1. CdMg2S3 in No. 43, substitutional lithium on the magnesium site (Li_Mg), crystallographic site 8a located at 0, 0, 0.5: r2SCAN with HSE06 band edges (0/−) thermodynamic transition level above the valence band edge 1.01 eV, (0/−) thermodynamic transition level below the conduction band edge 2.56 eV
2. InScS3 in No. 36, substitutional vanadium on the scandium site: hybrid DFT (HSE06) (0/−) thermodynamic transition level above the valence band edge 1.47 eV, (0/−) thermodynamic transition level below the conduction band edge 1.20 eV
3. AlMoNbTi in No. 216: DFT (r2SCAN) percentage of solar radiation absorbed by an opaque slab 40 %, visible light transmission (VLT) through a 10 nm film 18 %, average interband contribution to Im(ε) in the 800–2500 nm range 55
4. Ga3NP2 in No. 186, in the unit cell of Al3NP2: r2SCANh calculated minimum direct energy gap 0.202 eV
5. rhombohedral Al4C3 in No. 166, substitutional silicon on the aluminum site (Si_Al), crystallographic site 6c, frac. coords. [0, 0, 0.13]: r2SCAN with HSE06 band edges (remark: further charges may be stable) (+/0) thermodynamic transition level above the valence band edge 2.14 eV, (+/0) thermodynamic transition level below the conduction band edge 0.02 eV
6. In7Sr in No. 225: DFT (r2SCAN) unscreened free-carrier plasma energy ħω_p 7.02 eV, position of the lowest plasmon resonance 11.13 eV, plasmonic figure of merit −ε′/ε″ at 633 nm 2.2, percentage of solar radiation absorbed by an opaque slab 14 %, visible light transmission (VLT) through a 10 nm film 20 %, average interband contribution to Im(ε) in the 800–2500 nm range 69
7. AgCuPt2Mn4 in No. 21: SevenNet-l3i5 (machine-learned potential) formation energy from the elements 0.0 eV/atom
8. In2AuPt2MgLa3 in No. 38: DFT (r2SCAN) N(EF) with SOC 0.70 per eV per atom
9. Pt5Al in P4/mmm: MGGAC DOS near EF (about ±0.2 eV) 0.999 states/eV per atom
10. V4MgO10 in No. 2: hybrid DFT (HSE06) formation energy from the elements -2.5 eV/atom
11. BeLi6I8 in No. 225: hybrid DFT (HSE06) calculated direct gap Eg^dir 3.78 eV, calculated electronic band gap Eg with SOC included 3.42 eV
12. GaMgAs in No. 5: DFT (r2SCAN) shortest Ga–Ga distance 2.48 Å, first-neighbor distance r(Ga–As) 2.56 Å, first-neighbor distance r(Mg–As) 2.64 Å
13. C6H18N2O10Te2V2 in No. 14: r2SCAN+U+rVV10 cell volume per atom 9 Å^3/atom [observed: volume 9.56 Å³/atom (100 K, diffraction)]
14. Zn2CuTi in No. 123: DFT (r2SCAN) mean Bader basin volume V_Bader of Ti 12.1 Å^3, mean Bader basin volume V_Bader of Cu 12.9 Å^3, mean Bader basin volume V_Bader of Zn 15.3 Å^3
15. AlGeAsO6 in No. 31: hybrid DFT (HSE06) calculated direct gap Eg^dir 3.31 eV, calculated electronic band gap Eg with SOC included 3.31 eV
16. CuGdO2 in No. 166: DFT (r2SCAN) B0 123 GPa
17. film of SrMg2As2(0001) [P-3m1] on Cs2PbCl6(111) [Fm-3m]: r2SCAN+rVV10 work of interfacial separation 1.12 J/m², shortest film–substrate distance 2.31 Å, interfacial dipole energy -2.70 eV
18. Rb2LiAlBi2 in Ibam, holes: r2SCAN + SOC (remark: The undoped crystal's own electrons and holes change the coefficient by 10 μV/K or more up to 10¹⁸ per cm³ at 600 K and up to 10¹⁹ at 900 K, and the second set's often at heavier doping and lower temperature too. Those values hang on the gap, and on giving electrons and holes the same relaxation time. r2SCAN usually makes a gap too narrow. HSE06 gives these bands a gap of 0.55 eV) thermopower S with 1e+18 carriers/cm³ at 300 K 443 μV K⁻¹, thermopower S with 1e+19 carriers/cm³ at 300 K 247 μV K⁻¹, thermopower S with 1e+20 carriers/cm³ at 300 K 68 μV K⁻¹
19. Zr3YF15 in No. 15: DFT (r2SCAN) effective hole mass parallel to b 13 m₀, hole effective mass at 5 degrees from the crystallographic a direction 16 m₀
20. GaNaPH in No. 156: DFT (r2SCAN) first-neighbor distance r(Ga–H) 1.64 Å, first-neighbor distance r(Ga–P) 2.35 Å, first-neighbor distance r(Na–H) 2.41 Å
21. BaSe2S in No. 113, -3% [100] uniaxial strain: DFT-PBEsol (remark: without LO-TO splitting) highest phonon wavenumber at q = 0 (without LO–TO splitting) 356 1/cm
22. Cr2B in No. 70: DFT (r2SCAN) r2SCAN-calculated adhesion work W_adh at the interface with MgO(001) 1.42 J/m², γ_int with MgO(001) (r²SCAN) 2.76 J/m², wetting ratio on MgO(001) (r2SCAN) 0.23
23. Ga4AsP3 in P-43m, As vacancy, in the growth that favours it most: r2SCAN with HSE06 band edges (remark: further charges may be stable) defect formation energy of the -3 charge state for EF at the valence band edge 7.58 eV
24. pyrite-type SiO2 in No. 205: PET-OMAD-S (machine-learned potential) lowest zone-centre optic mode frequency (negative when imaginary) 324.4 1/cm